formula	conventional cell volume (lab-measured)
GdMgAu (P-62m, 9 atoms per cell, diffraction)	204.4 Å³, or 22.72 Å³ per atom
YbH7C2P2O8 (P-1, Z = 2, 173 K, diffraction)	415.5 Å³, or 10.39 Å³ per atom
CsNiCl3 (P63/mmc, 10 atoms per cell, 100 K, diffraction)	259.3 Å³, or 25.93 Å³ per atom
UO3 (α, P-3m1, 4 atoms per cell)	57.26 Å³, or 14.31 Å³ per atom
La3CoGaS7 (P63, 24 atoms per cell, 173 K, X-ray diffraction)	538.1 Å³, or 22.42 Å³ per atom
Sc2VB2Ir5 (P4/mbm, 20 atoms per cell, diffraction)	268.9 Å³, or 13.45 Å³ per atom
Pu5Pt3 (P63/mcm, 16 atoms per cell, diffraction)	379.8 Å³, or 23.74 Å³ per atom
CdH8C6S2N6 (Pbcn, 92 atoms per cell, 293 K, diffraction)	1095 Å³, or 11.90 Å³ per atom
KBaPO4 (Pnma, 28 atoms per cell, diffraction)	435.3 Å³, or 15.55 Å³ per atom
Pr2Pb2O7 (Fd-3m, 88 atoms per cell, room-temperature powder XRD)	1285 Å³, or 14.60 Å³ per atom
Pr3Si2S8Cl (C2/c, 56 atoms per cell, diffraction)	1289 Å³, or 23.02 Å³ per atom
AgLu (CsCl type, Pm-3m, Z = 1, 298 K)	44.36 Å³, or 22.18 Å³ per atom